Crystal & Symmetry & System & Method & Remark & Result & measured \\
\hline
EuAgAs & P63/mmc & - & DFT (PBE) & - & V/N 24 Å3/atom & volume 23.86 Å³/atom (diffraction) \\
YZn3N3 & R-3m & - & hybrid DFT (HSE06) & - & formation energy -0.5 eV atom⁻¹ & - \\
BiTeBr & P3m1 & - & vdW-DF-cx & - & V/N 34 Å3/atom & - \\
rock-salt NbC & Fm-3m & +1.6% (111) biaxial strain & DFT (r2SCAN) & without LO-TO splitting & highest phonon wavenumber at q = 0 (without LO–TO splitting) 495 1/cm & unstrained NbC (Fm-3m): zone-centre TO phonon 17 THz, or 567 cm⁻¹ (zone-centre optical mode, TO and LO not distinguished) \\
chloromagnesite (MgCl2) & - & free-standing 2D crystal, 3 layers thick & r2SCAN+D3(BJ) & - & cleavage energy 0.2 J m⁻² & - \\
TiLi2Al & Fm-3m & - & MACE-MPA-0 (machine-learned potential) & without LO-TO splitting & highest phonon wavenumber at q = 0 (without LO–TO splitting) 435 1/cm & - \\
SiC & P3m1 & - & DFT (PBE) & - & V/N 11 Å3/atom & SiC (R3m): volume 10.36 Å³/atom (diffraction) \\
BaAlSi & P-6m2 & - & PBEsol with the coupling to phonons & - & electronic specific heat coefficient γ 6.48 mJ/(mol K²) & - \\
Nd3Si2C2 & Cmmm & - & DFT (r2SCAN) & - & V/N 21 Å3/atom & - \\
scheelite-type NaIO4 & I41/a & - & DFT (r2SCAN) & - & crystal density 4.25 g/cm³; signed distance to the hull of all other phases (positive above) 111 meV atom⁻¹; cohesive energy 2.97 eV atom⁻¹ & density 4.174 g/cm³ (scheelite type, single crystal, X-ray density, X-ray diffraction) \\
KLaTc2O6 & P4/mmm & - & r2SCAN+rVV10 & - & V/N 12 Å3/atom & - \\
TlBiSe2 & I4/mcm & - & PET-OMAD-S (machine-learned potential) & - & V/N 28 Å3/atom & - \\
Ca7NiGe & P-6m2 & wavelength: 633, thickness: 10 & PBEsol, from the optical spectrum & - & intraband plasma energy ħω_p 2.96 eV & - \\
MoCl3 & C2/m & - & hybrid DFT (HSE06) & - & magnetic moment 0.0 Bohr magnetons per atom & - \\
Hf2Nb3 & I4/mmm & - & r2SCAN, for the best-conducting or the mean polarisation & - & E_pl of the lowest plasmon mode (best-conducting or average polarization) 12.95 eV & - \\
Na5Cu4O9 & C2/m & - & DFT (r2SCAN) & - & crystal density 4.08 g/cm³; signed distance to the hull of all other phases (positive above) 43 meV atom⁻¹; cohesive energy 3.70 eV atom⁻¹ & - \\
Bi3O3ClF2 & Pmn21 & - & DFT (PBE) & - & magnetic moment 0.0 Bohr magnetons per atom & - \\
KPd3TlS2 & R-3m & - & DFT (r2SCAN) & - & crystal density 6.18 g/cm³; cohesive energy 3.60 eV atom⁻¹; total density of states (TDOS) at E_F 0.40 per eV per atom & - \\
A-La2O3 & - & - & HSE06@PBE & - & computed band gap 5.8 eV & band gap 5.5 eV \\
SrSn2Si2 & P-3m1 & - & PET-OMAD-S (machine-learned potential) & - & V/N 26 Å3/atom & - \\
Cr3N & P6322 & - & DFT (PBEsol) & - & formation energy -0.4 eV atom⁻¹ & - \\
antiperovskite Ce3AlN & - & - & r2SCAN+rVV10 & - & largest atomic magnetic moment 0.72 μB; μ_0M 0.25 T; absolute spin polarisation at the Fermi level 52 %; energy by which FM order is favored over the best competing order 5 meV per magnetic atom & - \\
BaPbS2 & P4/mmm & - & r2SCAN+rVV10 & - & magnetic moment 0.0 Bohr magnetons per atom & - \\
ordered Ba0.25Sr0.75Te & Pm-3m & - & DFT (PBEsol) & - & static relative permittivity 13 & - \\
CaPb4Te5 & I4/mmm & - & r2SCAN+rVV10 & - & formation energy -0.8 eV atom⁻¹ & - \\
Cs4Sn3S3 & Fmm2 & - & DFT (r2SCAN) & - & computed band gap 0.0 eV & - \\
BeZr2O2N2 & P21212 & - & hybrid DFT (HSE06) & - & computed lowest direct bandgap 3.96 eV & - \\
CaZn5 & P6/mmm & at the lattice parameters of CaCu5 & DFT (PBEsol) & - & ρ_0λ along c 10.32 10⁻¹⁶ Ω m² & - \\
Na2ZnS2 & Ibam & - & HSE06+D3 & - & computed lowest direct bandgap 3.76 eV; crystal density 2.96 g/cm³; signed distance to the hull of all other phases (positive above) 21 meV atom⁻¹ & - \\
LuYRh2 & Amm2 & - & DFT (r2SCAN) & - & magnetic moment 0.0 Bohr magnetons per atom & - \\
Ge2O3(SO4) & P1 & - & r2SCAN+U & - & magnetic moment 0.0 Bohr magnetons per atom & - \\
Au4TiTe4 & P-43m & - & hybrid DFT (HSE06) & - & computed band gap 1.1 eV & - \\